* rhombohedral AlMo31O48 in R3: r2SCAN+U bulk modulus 197 GPa
* tetragonal SrNi2Zn2 in I4/mmm: DFT (r2SCAN) Ni–Ni nearest-neighbor distance 2.37 Å, shortest Ni–Zn bond length 2.47 Å, shortest Sr–Ni bond length 3.16 Å
* In0.9375Ga0.0625As0.9375Sb0.0625/In0.625Al0.1875Ga0.1875As0.75Sb0.25 on InAs(001): HSE06 + SOC conduction band offset of In0.625Al0.1875Ga0.1875As0.75Sb0.25 with respect to In0.9375Ga0.0625As0.9375Sb0.0625 0.360 eV, valence band offset of In0.9375Ga0.0625As0.9375Sb0.0625 with respect to In0.625Al0.1875Ga0.1875As0.75Sb0.25 -0.0799 eV, calculated energy gap of In0.9375Ga0.0625As0.9375Sb0.0625 0.202 eV, calculated energy gap of In0.625Al0.1875Ga0.1875As0.75Sb0.25 0.481 eV
* Cr3GaC in Pm-3m, (111) surface, ending in C over Cr3Ga and, on the other side, ending in Cr3Ga over C: DFT (r2SCAN) mean surface excess energy per unit area 2.18 J/m^2, mean direction-averaged surface stress (tensile positive) 0.0 N/m
* Hf5Zr3N8 in P2/m, -2.25% biaxial strain in the (001) plane: MACE-MPA-0 (machine-learned potential) V/N 11.6 Å^3/atom
* tetragonal YMg4Pd2 in P4_2/mnm: DFT (r2SCAN) spectral extent of optical hyperbolicity 0.00 eV, mean imaginary part of the interband dielectric function from 800 to 2500 nm 45
* SrAgGa2Al in I-4m2: DFT (r2SCAN) calculated energy band gap 0.00 eV
* tetragonal Ru3IrNiAl5 in P4mm: OFR2 E_f -0.74 eV atom⁻¹
* tetragonal YZrAu4 in P4/mmm: DFT (r2SCAN) bulk modulus 134 GPa
* P63/mmc K3As(10-10) on Pna21 CdP2(110): r2SCAN+rVV10 with HSE06 band edges valence band offset of K3As with respect to CdP2 0.52 eV, conduction band offset of K3As with respect to CdP2 -0.87 eV
* rhombohedral TlS in R-3m: r2SCAN+rVV10 electronic density of states N(E_F) with SO coupling 0.07 per eV per atom
* monoclinic InAlTe3 in Cc: r2SCAN+rVV10 net magnetization 0.00 μB/atom
* trirutile NiTa2O6: LDA+U+SOC highest spin moment of any atom 1.768 Bohr magnetons, largest orbital moment magnitude on any atom 0.253 Bohr magnetons; vs experiment: ordered moment 1.93 μB (for Ni, at 2 K, by neutron diffraction, on a powder)
* Li3Mg2NpO6 in C2/m: DFT (r2SCAN) conduction-band density-of-states effective mass 7.1 mₑ, conduction-band effective DOS at 300 K 4.8e+20 cm^-3, CB1–CB2 separation within the CBM spin channel 0.06 eV, energy distance to the bottom of the conduction band of opposite spin 0.48 eV, density of states effective mass of holes 24 mₑ, valence-band effective DOS at 300 K 2.9e+21 cm^-3
* tetragonal K2CoWO2(PO4)2 in P4_12_12: r2SCAN+U ⟨V_Bader⟩(K) 20.0 Å³, ⟨V_Bader⟩(Co) 9.1 Å³, ⟨V_Bader⟩(W) 8.8 Å³, ⟨V_Bader⟩(P) 2.8 Å³, ⟨V_Bader⟩(O) 15.6 Å³
* monoclinic FeV2Se4 in Cm: DFT (r2SCAN) average Fe vibrational frequency ω_av 156 cm^-1, average V vibrational frequency ω_av 195 cm^-1, average Se vibrational frequency ω_av 156 cm^-1
* rhombohedral SrPt12B6 in R-3m: DFT (r2SCAN) imaginary dielectric function ε_2 (interband only) at 3 eV 11, imaginary dielectric function ε_2 (interband only) at 5 eV 5.8
* tetragonal Cu2MgSnSe4 in I-42m: DFT (r2SCAN) rms vibrational amplitude of copper along a single axis at T = 298 K 0.143 Å, rms vibrational amplitude of magnesium along a single axis at T = 298 K 0.123 Å, rms vibrational amplitude of tin along a single axis at T = 298 K 0.104 Å, rms vibrational amplitude of selenium along a single axis at T = 298 K 0.110 Å
* trigonal EuMn2Sb2 in P-3m1: DFT (PBEsol) (remark: not the ground state) net magnetization 2.56 μB/atom
* C18H11BF2N2O2 in P21: r2SCAN+rVV10 E_f -0.31 eV atom⁻¹
* orthorhombic KCdCl3 in Pnma: r2SCAN+rVV10 K rms displacement from equilibrium along a, ⟨u_a²⟩^(1/2), at 298 K 0.173 Å, u_rms(K) along b at 298 K 0.142 Å, 298 K rms displacement ⟨u_c²⟩^(1/2) of potassium atoms 0.154 Å, Cd rms displacement from equilibrium along a, ⟨u_a²⟩^(1/2), at 298 K 0.146 Å, u_rms(Cd) along b at 298 K 0.117 Å, 298 K rms displacement ⟨u_c²⟩^(1/2) of cadmium atoms 0.133 Å
* monoclinic C11H10O2 in P2_1: r2SCAN+rVV10 ⟨V_Bader⟩(C) 10.1 Å³, ⟨V_Bader⟩(H) 6.1 Å³, ⟨V_Bader⟩(O) 14.8 Å³
* hexagonal Ce5CuSn3 in P6_3/mcm: DFT (r2SCAN) electric field gradient (EFG) V_zz at copper nuclei -0.87 ×10²¹ V/m², EFG asymmetry parameter η at the Cu site 0.00, magnitude of e²qQ/h at the Cu site 4.63 MHz, frequency of the uppermost Cu NQR line 2.31 MHz, electric field gradient (EFG) V_zz at tin nuclei -5.82 ×10²¹ V/m², EFG asymmetry parameter η at the Sn site 0.36
* InGaAs2/a-Ti0.8Ga0.2O1.9 interface: dielectric-dependent PBE0 (remark: a learned potential made the glass; this method failed its lab check) calculated dielectric film band gap (E_g) 4.833 eV